DFT results

BaNb(PO4)2 (space group C2/m) by r²SCAN -> CBM effective mass 7.30 m_e
Ti4TaC4 (space group I4/m) by LDA -> E_form -0.90 eV/atom
SrYCuTeSe2 (space group Cmcm) by r²SCAN+rVV10 -> hull distance 31 meV/atom, cohesive energy of the solid 4.71 eV/atom, theoretical density 5.48 g cm⁻³, formation energy with SOC -1.652 eV/atom
BiSiTe3 (space group P-31m), electron carriers by r²SCAN + spin-orbit coupling (remark: The undoped crystal's own electrons and holes change the coefficient by 10 μV/K or more up to 10¹⁸ per cm³ at 600 K and up to 10¹⁹ at 900 K, and the second set's often at heavier doping and lower temperature too. Those values hang on the gap, and on giving electrons and holes the same relaxation time. r2SCAN usually makes a gap too narrow. HSE06 gives these bands a gap of 0.34 eV) -> peak τ-scaled power factor σS²/τ at 300 K 7.0 ×10¹⁰ W/(m K² s), peak τ-scaled power factor σS²/τ at 600 K 16 ×10¹⁰ W/(m K² s), peak τ-scaled power factor σS²/τ at 900 K 25 ×10¹⁰ W/(m K² s)
HoPaS4 (space group P2/m) by r²SCAN+rVV10 (remark: 4f levels left out) -> hull distance 53 meV/atom, theoretical density 5.48 g cm⁻³
GaCrCl2F (space group P4/mmm) by HSE06 -> calculated Eg (direct) 2.92 eV
Tl3USn2Se6 (space group C2/m) by r²SCAN+rVV10 -> hull distance 0.0 meV/atom, cohesive energy of the solid 3.78 eV/atom, theoretical density 7.38 g cm⁻³, formation energy with SOC -0.733 eV/atom
Pr2MgPdO6 (space group P21/c) by r²SCAN (remark: 4f moments left out) -> magnetic moment 0.00 μ_B/atom
Rh4Ir2Pd (space group R-3m), 193Ir Mössbauer spectrum by r²SCAN -> iridium isomer shift referenced to metallic iridium 0.46 mm/s
Ba4Zr3Se10 (space group I4/mmm) by r²SCAN -> average volume per atom 30.1 Å^3/atom
Co3GeTe4 (space group I-42m) by r²SCAN -> theoretical density 5.878 g cm⁻³, ⟨dNN⟩ 2.579 Å, length of lattice vector a 5.996 Å, lattice constant c 11.94 Å, ⟨d⟩ from the Co site to its 4 NNs 2.564 Å
Li4Fe3AlO8 (space group P-4m2) by r²SCAN+U -> E_form -2.21 eV/atom
Cu4HfGeO8 (space group C2/m) by PBEsol -> average DOS within approximately ±0.4 eV of the Fermi level 0.616 states/eV per atom, spin polarization near the Fermi level -30.10 %, maximum local spin moment 0.708 μB
RaCo3V2O8(OH)2 (space group R-3m) by r²SCAN+U -> conduction-band effective mass parallel to the ab plane 3.6 m_e, me* along c 8.9 m_e
NiAs2O4 (space group P42/mbc) by r²SCAN+U -> Wulff shape elongation 1.85, Wulff shape flatness 1, area fraction of the dominant facet family in the Wulff shape 52 %, weighted surface energy γ̄ (Wulff shape) 0.44 J m⁻², formation energy of a 5 nm nanoparticle -1.306 eV/atom, ECS sphericity 0.86
MgAg2GeS4 (space group I-42m) by LDA -> E_form -0.60 eV/atom
Li4GeO4 (space group Cmcm), (221) surface, terminated by half a plane of Li over Li, 2 O (out of LiO2), Li (out of LiO2), O, Li, GeO, half a plane of Li and GeO by r²SCAN -> surface relaxation Δz of the outer Li atoms (relative to the slab center, outward positive) -0.32 Å
CuAlSe2 (space group R3m) by TASK -> calculated bandgap 0.36 eV [measured: CuAlSe2 (phase not stated): band gap 2.65 eV (110 K, direct, A transition, phase-shift-difference spectroscopy)]
Zr6CSb (space group R-3) by r²SCAN -> average volume per atom 21.0 Å^3/atom
MnPd9In2 (space group P4/mmm) by r²SCAN -> Fermi-level density of states 0.66 per eV per atom
MgZrPdAu (space group F-43m) by r²SCAN -> average volume per atom 18.0 Å^3/atom
In2AlNSb2 (space group P3m1), at 4 GPa by r²SCAN+rVV10 -> average DOS within approximately ±0.2 eV of the Fermi level 0.163 states/eV per atom
Hf5In3 (space group P4/mmm), (110) surface, 10.9 Å film by HSE06 (remark: doubtful: it includes the strain energy of another functional's geometry) -> surface energy γ 1.68 J m⁻²
CaNiO3 (space group Pnma), (011) surface by r²SCAN -> ΔE_ads(H2O) at the r²SCAN level -0.87 eV
LuNbO4 (space group P2/c), oxygen vacancy, site 4g at 0.26 0.44 0.98 by r²SCAN with HSE06 band edges (remark: further charges may be stable) -> zero-phonon line for hole capture in charge state +1 3.57 eV, lattice reorganization energy λ (h⁺ capture, initial q = +1) 1.44 eV, ⟨ħω⟩ (h⁺ capture, initial q = +1) 47 meV, lower bound on the HR factor for hole capture at charge +1 31.0, ΔEb (classical, nonradiative hole capture, q = +1) 0.78 eV, emission maximum assuming radiative hole capture by a center of charge +1 2.12 eV
ordered CdSe0.5S0.5 (space group P-4m2) by r²SCAN and r²SCAN+rVV10 (remark: signs depend on the cell's orientation) -> r51^el -2.48 pm/V, r13^el -2.46 pm/V
Y2Ni2Se (space group R-3m) by PBEsol -> magnetic moment 0.06 μ_B/atom
V2Mo5 (space group C2/m) by r²SCAN -> spectral extent of optical hyperbolicity 0.00 eV, average interband dielectric loss factor ε″ over the 800–2500 nm band 37
wolframite-type MgWO4, iridium on the tungsten site, 1 in 8 by r²SCAN (remark: doubtful) -> calculated largest spacing between adjacent energy levels near the Fermi level 1.348 eV [measured: MgWO4 (P2/c): optical gap 4.17 eV (at an unstated temperature, by ultraviolet–visible spectroscopy, on a sample made by solid-state reaction)]
AlB2-type VB2 (space group P6/mmm) by HSEsol -> modulus of elasticity in shear (isotropic) 285 GPa, tensile modulus (isotropic) 661 GPa, polycrystalline Poisson's ratio ν 0.162, single-crystal elastic constant C11 781 GPa, single-crystal elastic constant C12 135 GPa, single-crystal elastic constant C13 132 GPa [measured: Young's modulus 510 GPa]
MoPt2-type VPt2 (space group Immm) by r²SCAN -> V-site μ_spin magnitude (incl. SOC) 1.10 μB
SrSnO3 (space group Cmcm) by MACE-MPA-0 (machine-learned potential) -> softest optical mode frequency at q = 0 (negative if unstable) 84.53 1/cm